First-principles data

ordered Ga$_{0.625}$Al$_{0.375}$ [C2/m, no. 12] by DFT-r2SCAN → formation enthalpy 0.11 eV/atom
potassium sodium lithium antimonide (K$_{8}$NaLi$_{3}$Sb$_{4}$) [Imm2, no. 44] by DFT-PBEsol → formation enthalpy -0.45 eV/atom
Hf4CoGa [P4/mcc] by DFT-PBEsol → formation enthalpy -0.36 eV/atom
molybdenum arsenide (MoAs$_{2}$) [C2/m, no. 12], initially C2/m by DFT-HSE06 (remark: doubtful: it includes the strain energy of another functional's geometry) → formation enthalpy -0.33 eV/atom
intermetallic Hf$_{2}$Pt$_{2}$InBi [I-42d, no. 122] by DFT-r2SCAN → formation enthalpy -0.89 eV/atom
GdYScSbO$_{7}$ [Imma, no. 74] by DFT-r2SCAN → formation enthalpy -3.20 eV/atom
hafnium carbide (Hf$_{8}$C$_{5}$) [R-3m, no. 166] by DFT-r2SCAN → formation enthalpy -0.87 eV/atom
SnPb$_{2}$S$_{2}$I$_{2}$ [C2/m, no. 12] by DFT-HSE06 → formation enthalpy -0.58 eV/atom
intermetallic BaCa$_{5}$Sr$_{3}$Mg$_{3}$ [Cmm2, no. 35] by PET-MAD-S 1.6 (machine-learned potential) → formation enthalpy -0.01 eV/atom
intermetallic Li$_{6}$CaSn$_{2}$Bi [Immm, no. 71] by DFT-r2SCAN → formation enthalpy -0.40 eV/atom
RbNa3Ag2As2 [Pm] by r2SCAN+rVV10 → formation enthalpy -0.40 eV/atom
intermetallic TiRuNiAl [P4mm, no. 99] by DFT (LDA) (remark: doubtful: it includes the strain energy of another functional's geometry) → formation enthalpy -0.66 eV/atom
barium hafnium phosphide (BaHfP$_{2}$) [R-3m, no. 166] by PET-OMat-S (machine-learned potential) → formation enthalpy -1.12 eV/atom
Cu$_{2}$ZnGeTe$_{3}$S [Cm, no. 8] by r2SCAN+rVV10 → formation enthalpy -0.27 eV/atom
Y$_{9}$InSi$_{3}$S$_{21}$ [R3, no. 146] by DFT-r2SCAN → formation enthalpy -1.85 eV/atom
SrCa3Ag6Ge2 [R3m] by PET-MAD-S 1.6 (machine-learned potential) → formation enthalpy -0.30 eV/atom
intermetallic LaY$_{2}$Mg$_{9}$ [R-3m, no. 166] by DFT-r2SCAN → formation enthalpy -0.10 eV/atom
RbK2P [P4/mmm, no. 123], P4/mmm configuration, 67% heteroatomic pairs by SevenNet-l3i5 (machine-learned potential) → formation enthalpy -0.02 eV/atom
intermetallic TaNb$_{2}$Co$_{9}$ [R-3m, no. 166] by DFT-r2SCAN → formation enthalpy -0.03 eV/atom
cubic Laves phase ScIr$_{2}$ by PET-OMat (a learned potential that was trained on PBE), at its own relaxed structure and not DFT's → formation enthalpy -0.75 eV/atom [expt.: formation enthalpy -198.9 kJ/mol (powder, direct synthesis calorimetry)]
CaRh$_{6}$SiSb$_{3}$ [P-6m2, no. 187] by DFT-r2SCAN → formation enthalpy -0.71 eV/atom
LiBaHgGaPo4 [I-4] by HSE06+D3 → formation enthalpy -0.70 eV/atom
MgBiSbF$_{12}$ [P1, no. 1] by PET-MAD-S 1.6+D3(BJ) (machine-learned potential) → formation enthalpy -2.57 eV/atom
LaIr4Si2 [P42/mnm] by DFT-r2SCAN → formation enthalpy -0.80 eV/atom
LiFe3Pd4Al8 [R-3m] by DFT-r2SCAN → formation enthalpy -0.57 eV/atom
intermetallic Zr$_{4}$Al$_{3}$ [P6/mmm, no. 191] by DFT-r2SCAN → formation enthalpy -0.51 eV/atom
Mg2CdSb2 [P3m1] by r2SCAN+rVV10 → formation enthalpy -0.34 eV/atom
intermetallic Ca$_{2}$AgAl$_{7}$ [P4mm, no. 99] by r2SCAN+SOC → formation enthalpy -0.28 eV/atom
calcium indium tin sulfide (CaIn$_{4}$SnS$_{8}$) [R3m, no. 160] by r2SCAN+rVV10 → formation enthalpy -0.88 eV/atom
magnesium rhodium plutonium oxide (MgRhPuO$_{6}$) [P-31c, no. 163] by DFT-r2SCAN → formation enthalpy -2.11 eV/atom
Sr$_{4}$Ir$_{0.5}$Rh$_{0.5}$O$_{6}$ [R-3c, no. 167], disordered solid solution by DFT-r2SCAN → formation enthalpy -2.51 eV/atom
Ca$_{2}$Y$_{4}$Te$_{5}$Cl$_{2}$ [R-3m, no. 166] by r2SCAN+rVV10 → formation enthalpy -1.88 eV/atom